Formula & Space group & Case & Functional & Remark & Result & measured \\
\hline
Nb$_3$Ni$_2$ & I4/mmm, No. 139 & - & DFT (r2SCAN) & - & energy above hull 105 meV/atom; cohesive energy 5.81 eV/atom; states at Fermi level 0.85 per eV per atom; unenhanced Sommerfeld coefficient 10.05 mJ/(mol K²); density 8.71 g/cm³ & - \\
Zr2AuGa2 & P4/mbm & - & DFT (r2SCAN) & - & energy above hull 5 meV/atom; cohesive energy 4.79 eV/atom; states at Fermi level 0.29 per eV per atom; unenhanced Sommerfeld coefficient 3.35 mJ/(mol K²); density 9.37 g/cm³; formation energy with spin-orbit coupling -0.711 eV/atom & - \\
N$_2$Nd$_4$Se$_3$ & C2/c, No. 15 & - & DFT (r2SCAN) & - & vibrational entropy (50 K) 38.7 J/(mol K); vibrational entropy (100 K) 114.3 J/(mol K); vibrational entropy (200 K) 226.8 J/(mol K); vibrational entropy (298 K) 304.2 J/(mol K); vibrational entropy (600 K) 452.7 J/(mol K); vibrational entropy (1000 K) 565.2 J/(mol K) & - \\
MnNiPtCu & F-43m & - & DFT (r2SCAN) & - & energy above hull 111 meV/atom; cohesive energy 4.63 eV/atom; states at Fermi level 0.40 per eV per atom; unenhanced Sommerfeld coefficient 3.76 mJ/(mol K²); density 11.91 g/cm³; formation energy with spin-orbit coupling -0.259 eV/atom & - \\
CuSn with antimony occupying 5 out of 10 tin sites & - & - & DFT (r2SCAN) & - & volume change on forming from the elements -7.35 %; heat of formation -0.0188 eV/atom; energy above competing phases 0.0072 eV/atom & - \\
CaGaPt$_2$Sn & P4/nmm, No. 129 & - & DFT (r2SCAN) & - & energy above hull 56 meV/atom; cohesive energy 4.75 eV/atom; states at Fermi level 0.56 per eV per atom; unenhanced Sommerfeld coefficient 6.60 mJ/(mol K²); density 10.04 g/cm³; formation energy with spin-orbit coupling -0.819 eV/atom & - \\
a-Hf$_{0.87}$Lu$_{0.13}$O$_{1.935}$ & - & - & r2SCAN+rVV10 & a learned potential made the glass & vibrational entropy at 300 K 2.51 k_B per atom; zero-point energy 66.3 meV/atom & - \\
Ti4Ir2Co4NiPtAl4 & I-42m & - & PBEsol+DMFT & - & electronic heat capacity coefficient γ 67.12 mJ/(mol K²) & - \\
FeMnS$_3$ & P2$_1$/m, No. 11 & (010) surface plane, 6.5-Å-thick slab & PBEsol+DMFT & - & electronic heat capacity coefficient γ 27.660 mJ/(mol K²) & - \\
Sr3UO6 & P21/c & - & DFT (r2SCAN) & - & vibrational entropy (50 K) 26 J/(mol K); vibrational entropy (100 K) 80 J/(mol K); vibrational entropy (200 K) 182 J/(mol K); vibrational entropy (298 K) 261 J/(mol K); vibrational entropy (600 K) 419 J/(mol K); vibrational entropy (1000 K) 543 J/(mol K) & - \\
Ba$_2$FeS$_5$Sb & Pnma, No. 62 & - & r2SCAN+rVV10 & - & vibrational entropy (50 K) 42.3 J/(mol K); vibrational entropy (100 K) 117.0 J/(mol K); vibrational entropy (200 K) 234.9 J/(mol K); vibrational entropy (298 K) 315.0 J/(mol K); vibrational entropy (600 K) 465.3 J/(mol K); vibrational entropy (1000 K) 578.7 J/(mol K) & - \\
NbGaSi & Cmcm & - & r2SCAN, harmonic & - & ratio of the lowest phonon gap's upper edge to its lower (1 if there is no gap) by r2SCAN 1; zero-point energy by r2SCAN 42.9 meV per atom; vibrational entropy at 298 K by r2SCAN 77.4 J/(mol K) & - \\
La$_2$P$_4$PdPt$_3$ & P-4m2, No. 115 & - & DFT (r2SCAN) & - & energy above hull 59 meV/atom; cohesive energy 5.41 eV/atom; states at Fermi level 0.26 per eV per atom; unenhanced Sommerfeld coefficient 6.2 mJ/(mol K²); density 10.07 g/cm³; formation energy with spin-orbit coupling -1.143 eV/atom & - \\
AlIr$_2$Zr & I4/mmm, No. 139 & - & DFT (r2SCAN) & - & energy above hull 10 meV/atom; cohesive energy 6.89 eV/atom; states at Fermi level 0.20 per eV per atom; unenhanced Sommerfeld coefficient 1.88 mJ/(mol K²); density 13.22 g/cm³; formation energy with spin-orbit coupling -0.981 eV/atom & - \\
Cu$_3$Mg$_4$ & P6/mmm, No. 191 & - & DFT (r2SCAN) & - & energy above hull 70 meV/atom; cohesive energy 2.68 eV/atom; states at Fermi level 0.34 per eV per atom; unenhanced Sommerfeld coefficient 5.53 mJ/(mol K²); density 4.16 g/cm³ & - \\
NiAl & Pmmn & - & PET-OMAD-S (machine-learned potential) & - & lowest optical phonon at the zone centre (negative if imaginary) 61.19 cm⁻¹; mean linear thermal expansion coefficient at 300 K 12.34 10⁻⁶/K; mean Grüneisen parameter at 300 K 1.825; heat capacity at constant pressure at 300 K 45.32 J/(mol K); entropy at 298.15 K 51.42 J/(mol K) & NiAl (Pm-3m): linear thermal expansion coefficient = 14.8 10⁻⁶/K (mean up to 800 C), heat capacity = 45.9 J/(mol K) (300 K); NiAl (cubic, Pm-3m): standard entropy = 54.1 J/(mol K) (298 K) \\